HfAu2Al (Fm-3m) | DFT (PBEsol) (remark: doubtful) | overall Grueneisen parameter (T = 300 K): 2.359
SrAu (Cmcm) | DFT (PBE) | theoretical density: 7.83 g/cc | cohesive energy: 3.11 eV atom⁻¹ | DOS at E_F: 0.64 per eV per atom
TiTaNbAl₅ (P4/mmm, no. 123) | PET-OMAD-S (machine-learned potential) | Hill shear modulus: 70.20 GPa | E_Hill: 176.2 GPa | elastic modulus C11: 175.8 GPa | elastic modulus C12: 114.2 GPa | elastic modulus C13: 73.54 GPa | elastic modulus C33: 205.9 GPa
WMoS₂Se₂ (Cm, no. 8), 2D form, 1 layer | PET-OMAD-S+D3(BJ) (machine-learned potential) | cleavage energy: 0.88 J/m^2
ScAl2N3 (P3m1), +3% uniaxial strain along [0001], other dimensions held | DFT (PBE) (remark: doubtful) | hole effective mass m_h* harmonically averaged over directions: 1.012 mₑ
wurtzite zinc monoxide (P6₃mc, no. 186), +2% uniaxial strain along [0001] | PBEsol+D3 | calculated bandgap: 0.90 eV [experiment: unstrained ZnO (P63mc): band gap = 3.4 eV (0 K)]
hcp Mg (P63/mmc), +0.5% biaxial strain in the (0001) plane | DFT (PBE) | average volume per atom: 23.0 A^3/atom [experiment: unstrained Mg (P63/mmc): volume = 23.24 Å³/atom (diffraction)]
SrCrO₂ (P4/mmm, no. 123) | HSE06 hybrid DFT | calculated E_g^dir: 2.52 eV
MgGeN2 (R-3m), +1.5% biaxial strain in the (0001) plane | DFT (PBEsol) | out-of-plane strain normal to (0001): -0.374 %
RbMgSF (I-4m2) | r²SCAN+rVV10 | theoretical density: 3.49 g/cc | energy relative to competing phases: 190 meV per atom | cohesive energy: 3.88 eV atom⁻¹
hcp Re (P63/mmc), +1.2% biaxial strain in the (0001) plane | PET-OMAD-S (machine-learned potential) | strain energy: 7.382 meV per atom | mean in-plane stress (negative in compression): 6.673 GPa
RuCl₂F₂ (P2₁/c, no. 14) | r²SCAN+rVV10 | calculated E_g^dir: 0.78 eV